trigonal PtNa2C2 (P-3m1), at 600 kelvin by r2SCAN meta-GGA => κ_lat 4.2 W/m·K, isotopically pure lattice thermal conductivity 4.2 W/m·K, lattice contribution to the thermal conductivity with 100 nm grains 3.5 W/m·K, lattice heat diffusivity 2.0 mm²/s, isochoric volumetric heat capacity 2.09 MJ/(m³ K), specific-heat-weighted anharmonic phonon linewidth in percent of frequency 7.5
triclinic LaTi4P6O24 (P1) by r2SCAN+U => mean atomic volume 13 Å^3/atom
monoclinic ordered Hg0.25Cd0.5Zn0.25Sb (Pc) by r2SCAN meta-GGA => net magnetization 0.0 μB/atom
chalcopyrite SnZnAs2 by PBE0 => mean atomic volume 25 Å^3/atom [experiment: volume 25.04 Å³/atom (diffraction)]
trigonal Pd2Ge (P31m), Bi on the Pd site (11-fold site), 1 in every 18 substituted by TM (remark: doubtful: it includes the strain energy of another functional's geometry) => ΔE_sub 2.0 eV
trigonal RuCsIO6 (P312) by r2SCAN shifted to the HSE06 gap => zero-frequency electronic refractive index 2.08, electronic dielectric constant 4.35, n(589 nm) 2.72, long-wavelength refractive-index anisotropy 0.363, birefringence (λ = 589 nm) 1.217, direct-transition absorption onset at α = 1 × 10⁴ cm⁻¹ 2.04 eV
tetragonal ZnRb2GeSe4 (P4/nbm) by DFT (PBEsol) => calculated E_gap 1.2 eV
BaMgInSn2 (I-4m2) by r2SCAN meta-GGA => mean atomic volume 30 Å^3/atom